* Y2Pd5Ga3 (Cmc2_1): r2SCAN shortest Pd–Ga bond length 2.47 Å, shortest Y–Pd bond length 2.89 Å, shortest Y–Ga bond length 2.92 Å
* LaAgAsF (P4/nmm): r2SCAN energy above the hull (EAH) 15 meV atom⁻¹, E_coh per atom 4.75 eV per atom, crystal density 7.37 g/cc
* Tb2O2S (P-3m1), p-type carriers: HSE06 (S²σ/τ)_max at room temperature 16 ×10¹⁰ W/(m K² s), (S²σ/τ)_max at T = 600 K 33 ×10¹⁰ W/(m K² s), (S²σ/τ)_max at T = 900 K 47 ×10¹⁰ W/(m K² s)
* MnFe (R-3m): TM calculated energy gap 0.00 eV
* Sr3Ag3Au2 (Cmcm): r2SCAN optical dielectric constant (real part, 633 nm) -5.1, imaginary part of the relative permittivity at 633 nm 14
* KAg2AmTe4 (I4mm): r2SCAN+rVV10 Fermi-level DOS projected onto Ag 4d orbitals (per eV per Ag atom) 0.046, Fermi-level DOS projected onto Am 6d orbitals (per eV per Am atom) 0.096, Fermi-level DOS projected onto Am 5f orbitals (per eV per Am atom) 2.24, Fermi-level DOS projected onto Te 5s orbitals (per eV per Te atom) 0.015, Fermi-level DOS projected onto Te 5p orbitals (per eV per Te atom) 0.30
* InTe (Fm-3m): Eliashberg theory (on r2SCAN's linear response, with PBEsol's spin-orbit correction) clean-limit coherence length (r2SCAN, with any SOC correction) 218 nm, λ_ep⟨(ħω)²⟩ in r²SCAN, including any correction for spin–orbit coupling 72 meV², electron-phonon-coupling-weighted log-average phonon energy 8.2 meV
* h-BN-type MgO: PBEsol lowest zone-center optical phonon frequency (negative if imaginary) 290.5 cm-1, orientation-averaged phonon thermal conductivity at room temperature 74.86 W/(m·K), κ_L (⊥ c, 300 K) 53.34 W/(m·K), c-axis lattice thermal conductivity at room temperature 117.9 W/(m·K), mean phonon thermal conductivity κ_ph at room temperature, excluding phonon-isotope scattering 80.71 W/(m·K) [expt.: MgO (Fm-3m): thermal conductivity 37.7 W/(m K) (298 K), thermal conductivity 60 W/(m K) (295 K); MgO (cubic, Fm-3m): thermal conductivity 36 W/(m K)]
* Ca3Mg2Sb4 (C2/m): r2SCAN+rVV10 mean Ca Bader volume 15.5 Å³, mean Mg Bader volume 7.4 Å³, mean Sb Bader volume 49.3 Å³
* Sc5ZrP6 (C2/m): r2SCAN shear modulus 75.9 GPa, tensile modulus 185 GPa, transverse contraction ratio 0.22, crystal density 3.71 g/cc, bulk modulus −V(∂P/∂V) 109 GPa, universal anisotropy index (5G_V/G_R + K_V/K_R − 6) 0.32
* amorphous silicon-nitrogen-oxygen (36.4 at.% Si, 18.2 at.% N and 45.5 at.% O), Co_i, mean over sites: HSE06 (remark: this method missed its lab check in oxides; a learned potential made the glass; HSE06 spreads holes too much in silica; only 3 of 6 sites gave a value) vertical (Franck–Condon) +1 → 0 transition level above the VBM 4.95 eV, E_CBM − ε_vert(+1→0) 0.49 eV
* ZrTiSi (I4/mmm), +2.4% biaxial strain in the (001) plane, other dimensions held: PBEsol lowest zone-center optical phonon frequency (negative if imaginary) 131.3 cm-1